{"formula": "Sc₂GaN₃", "sg": "No. 139", "xc": "PET-OMAD-S (machine-learned potential)", "remark": "without LO-TO splitting", "highest optical phonon frequency at Γ [cm-1]": 666}
{"formula": "SnSi₃", "sg": "No. 156", "xc": "LAK", "calculated lowest direct band-gap energy E_dir [eV]": 0.605}
{"formula": "rock-salt indium monotelluride", "xc": "phonons alone in r2SCAN, at 300 K", "mean free path of conduction electrons at room temperature with the r2SCAN meta-GGA [nm]": 5.2}
{"formula": "BaSiH₂", "sg": "No. 62", "xc": "HSE06", "calculated band gap [eV]": 0.47}
{"formula": "rhombohedral bismuth(III) selenide", "sg": "No. 166", "case": "two-dimensional crystal, 1 layer", "xc": "PBE0@PBE", "calculated band gap [eV]": 2.03, "measured": "Bi2Se3 (tetradymite-type, 6 quintuple layers, R-3m): optical gap 0.5 eV (few layers, film, 6 layers, optical absorption)"}
{"formula": "HfZr₂Cl₆", "sg": "No. 8", "xc": "r2SCAN+rVV10", "mass per unit volume [g/cm³]": 5.00, "decomposition energy (negative if stable) [meV/atom]": 4, "cohesive energy per atom [eV atom⁻¹]": 4.93}
{"formula": "TlLuS2", "sg": "R-3m", "xc": "PBE0@PBE", "calculated lowest direct band-gap energy E_dir [eV]": 3.860}
{"formula": "Be₂PN₃", "sg": "No. 9", "xc": "r²SCAN", "calculated band gap [eV]": 5.18}
{"formula": "rutile GeO2", "sg": "P42/mnm", "case": "(001) surface, 7.2 Å film", "xc": "PBE0@PBE", "calculated band gap [eV]": 2.97, "measured": "bulk GeO2 (rutile, P42/mnm): band gap 4.68 eV (10 K, optical absorption)"}
{"formula": "GaGeI₅", "sg": "No. 2", "xc": "r2SCAN+D4", "formation energy from the elements [eV atom⁻¹]": -0.41}
{"formula": "Li3Ni2GaGe2", "sg": "R3m", "xc": "r²SCAN", "mass per unit volume [g/cm³]": 5.94, "decomposition energy (negative if stable) [meV/atom]": 47, "cohesive energy per atom [eV atom⁻¹]": 3.43, "density of states at the Fermi level [per eV per atom]": 0.28}
{"formula": "CaBe₂N₂", "sg": "No. 62", "xc": "r²SCAN", "mass per unit volume [g/cm³]": 3.16, "decomposition energy (negative if stable) [meV/atom]": 157, "cohesive energy per atom [eV atom⁻¹]": 4.97}
{"formula": "Al₂PAs", "sg": "No. 160", "case": "neutral aluminum antisite on the phosphorus site, under +4.5% of biaxial strain in the (0001) plane ({111} on the underlying cubic axes), 28-atom cell, from the pure elements", "xc": "r2SCAN+D3(BJ)", "remark": "doubtful: it includes the strain energy of another functional's geometry", "formation energy E_f [eV]": 3.86}
{"formula": "CdHgS2", "sg": "P3m1", "case": "+2% uniaxial strain along [0001]", "xc": "r²SCAN", "calculated lowest direct band-gap energy E_dir [eV]": 0.410}
{"formula": "ZnMn2O4", "sg": "I41/amd", "xc": "r2SCAN+rVV10", "net spin moment [Bohr magnetons per atom]": 0.00}
{"formula": "YRhIrSi₂", "sg": "No. 129", "xc": "r²SCAN", "net spin moment [Bohr magnetons per atom]": 0.00}
{"formula": "LiInSnO4", "sg": "Imma", "xc": "r²SCAN", "mass per unit volume [g/cm³]": 5.67, "decomposition energy (negative if stable) [meV/atom]": 30, "cohesive energy per atom [eV atom⁻¹]": 4.57}
{"formula": "Y₃Fe₂Ge₃", "sg": "No. 63", "xc": "r²SCAN", "formation energy from the elements [eV atom⁻¹]": -0.66}
{"formula": "SbTaSe4", "sg": "Cm", "case": "sheet, 2 layers", "xc": "LDA", "energy of cleavage [J m-2]": 0.35}
{"formula": "Rb2Al2Si3O10", "sg": "Fdd2", "xc": "HSE06", "calculated minimum direct band gap [eV]": 6.52}
{"formula": "AgCd2InSe4", "sg": "Pmn21", "xc": "r2SCAN+rVV10", "mass per unit volume [g/cm³]": 5.65, "decomposition energy (negative if stable) [meV/atom]": 2, "cohesive energy per atom [eV atom⁻¹]": 3.02}
{"formula": "NaZnAs", "sg": "No. 187", "xc": "HSE06", "net spin moment [Bohr magnetons per atom]": 0.00}
{"formula": "antimony(III) oxide (Sb₂O₃)", "sg": "No. 4", "xc": "r2SCAN+rVV10", "calculated hydrostatic band-gap deformation potential (∂E_g/∂ ln V) [eV]": 2.79, "hydrostatic pressure coefficient of E_g [meV per GPa]": -124.7, "calculated change in the minimum direct gap per unit volumetric strain [eV]": 3.16}
{"formula": "K2SnI2F2", "sg": "I4/mmm", "xc": "HSE06", "calculated band gap [eV]": 2.95}
{"formula": "AlBN₂", "sg": "No. 160", "case": "+2% biaxial strain in the (0001) plane", "xc": "PBE", "minimum optical phonon frequency ω_min at the Γ point (imaginary modes negative) [cm-1]": 303.6}
{"formula": "aluminum arsenide (AlAs)", "case": "+1.5% uniaxial strain along [001]", "xc": "SevenNet-0 (machine-learned potential)", "minimum optical phonon frequency ω_min at the Γ point (imaginary modes negative) [cm-1]": 285.5}
{"formula": "CaGe₃HCl₅", "sg": "No. 156", "xc": "vdW-DF-cx", "net spin moment [Bohr magnetons per atom]": 0.00}
{"formula": "MnFeO₃", "sg": "No. 15", "xc": "r2SCAN+U", "mass per unit volume [g/cm³]": 4.76, "decomposition energy (negative if stable) [meV/atom]": 98, "measured": "MnFeO3 (bixbyite, Ia-3): density 5.032 g/cm³ (X-ray)"}
{"formula": "Th₂HgP₂O₂", "sg": "No. 137", "xc": "HSE06", "atomic volume [Å³/atom]": 19.2}
{"formula": "TiN", "sg": "Fm-3m", "case": "on the lattice of TiC", "xc": "PBEsol", "calculated band gap [eV]": 0.00, "measured": "unstrained TiN (rock-salt (B1), Fm-3m): band gap 0 eV (a metal, no gap)"}
{"formula": "Sr₂NiNbO₆", "sg": "No. 140", "xc": "r²SCAN", "net spin moment [Bohr magnetons per atom]": 0.00}
{"formula": "La₂SeS₂", "sg": "No. 62", "xc": "HSE06", "calculated minimum direct band gap [eV]": 1.47, "mass per unit volume [g/cm³]": 5.36}